Laboratory data

When NbF4 (tetragonal SnF4 type, I4/mmm, Z = 2, X-ray diffraction) is measured, the unit cell volume is 135.8 Å³. Researchers measured K2FeH12S2O14 (P21/c, 62 atoms per cell, 298 K, diffraction) and found that its unit cell volume is 664.7 Å³. When CePt2 (C15, Fd-3m, Z = 8) is measured, the unit cell volume is 461 Å³. Researchers measured PtSb (NiAs type, P63/mmc, Z = 2) and found that its unit cell volume is 80.83 Å³. When C6H4F2IN (P-1, 28 atoms per cell, 106 K, diffraction) is measured, the unit cell volume is 358 Å³. Researchers measured SrZrO3 (cubic perovskite, Pm-3m, Z = 1, high-temperature phase, stable above 1360 K) and found that its unit cell volume is 71.68 Å³. Researchers measured Th3Co3Sb4 (I-43d, Z = 4, diffraction) and found that its unit cell volume is 877 Å³. Researchers measured Ra (Im-3m, 2 atoms per cell, diffraction) and found that its unit cell volume is 136.4 Å³. When Lu2Fe17 (P63/mmc, Z = 2) is measured, the unit cell volume is 502.3 Å³. When ZnS (12R, R3m, 24 atoms per cell, hexagonal axes) is measured, the unit cell volume is 473.1 Å³. When DyAl3B4O12 (R32, hexagonal axes, 60 atoms per cell, 100 K, diffraction) is measured, the unit cell volume is 541.2 Å³. Researchers measured C5H12O4 (I-4, Z = 2, 15 K, diffraction) and found that its unit cell volume is 314.8 Å³. Researchers measured Lu(SiIr)2 (I4/mmm, 10 atoms per cell, powder X-ray diffraction of crushed crystals) and found that its unit cell volume is 159.4 Å³. Researchers measured CuRh2O4 (tetragonally distorted spinel, I41/amd, Z = 4, 300 K, powder X-ray diffraction) and found that its unit cell volume is 300.9 Å³. When LuVO4 (zircon-type, I41/amd, 24 atoms per cell, single crystal, 296 K, single-crystal X-ray diffraction) is measured, the unit cell volume is 307.3 Å³. Researchers measured CuAlTe2 (chalcopyrite, I-42d, Z = 4) and found that its unit cell volume is 420.1 Å³.